rhombohedral alite (Ca3SiO5): calculated and measured properties

### Lattice constant c
| source | value | notes |
|---|---|---|
| expt. | 25.56 Å | hatrurite |
| expt. | 25 Å | pseudo-rhombohedral, hexagonal cell |
| expt. | 24.974 Å | R, single crystal, stabilized with Sr, single-crystal X-ray diffraction |
| GGA-PBE | 25.42 Å | calculated |
| r²SCAN | 25.14 Å | calculated |
| GGA-PBEsol | 25.06 Å | calculated |

### Lattice constant a
| source | value | notes |
|---|---|---|
| expt. | 7.057 Å | R, single crystal, stabilized with Sr, single-crystal X-ray diffraction |
| GGA-PBEsol | 7.091 Å | calculated |
| GGA-PBE | 7.172 Å | calculated |
| r²SCAN | 7.119 Å | calculated |

### Formation energy
| source | value | notes |
|---|---|---|
| expt. | -700.6 kcal/mol, or -3.376 eV/atom | formation enthalpy, hatrurite |
| r²SCAN | -3.251 eV/atom | calculated |
| SevenNet-l3i5 (machine-learned potential) | -3.003 eV/atom | calculated |
| r²SCAN+rVV10 | -3.3 eV/atom | calculated |
| GGA-PBE | -3.003 eV/atom | calculated |
| GGA-PBEsol | -3.099 eV/atom | calculated |
| PBE0 | -3.098 eV/atom | calculated |
| MACE-MPA-0 (machine-learned potential) | -3.151 eV/atom | calculated |

### Volume
| source | value | notes |
|---|---|---|
| expt. | 13.10 Å³/atom | diffraction |
| SevenNet-l3i5 (machine-learned potential) | 14.03 Å³/atom | calculated |
| PET-MAD-S 1.6+D3(BJ) (machine-learned potential) | 13.45 Å³/atom | calculated |
| r²SCAN | 13.62 Å³/atom | calculated |
| GGA-PBEsol | 13.47 Å³/atom | calculated |
| PBE0 | 13.66 Å³/atom | calculated |
| PET-OMAD-S+D3(BJ) (machine-learned potential) | 13.15 Å³/atom | calculated |
| rigid-ion Morse (force field) | 13.98 Å³/atom | calculated |
| GGA-PBE | 13.98 Å³/atom | calculated |
| r²SCAN+rVV10 | 13.5 Å³/atom | calculated |

### Heat capacity at 300 K
| source | value | notes |
|---|---|---|
| expt. | 41.01 cal/(mol K) | heat capacity, hatrurite, 298 K |
| r²SCAN, quasi-harmonic to first order, at constant pressure, with the electrons' part, if any | 171 J/(K mol Ca3SiO5) | calculated |
| r²SCAN | 171 J/(K mol Ca3SiO5) | calculated |

### Density
| source | value | notes |
|---|---|---|
| expt. | 3.224 g/cm³ | hexagonal |
| expt. | 3.139 g/cm³ | hatrurite, 298 K |
| r²SCAN | 3.09 g/cm³ | calculated |
| r²SCAN+rVV10 | 3.12 g/cm³ | calculated |
| GGA-PBEsol | 3.127 g/cm³ | calculated |
| PBE0 | 3.08 g/cm³ | calculated |
| GGA-PBE | 3.013 g/cm³ | calculated |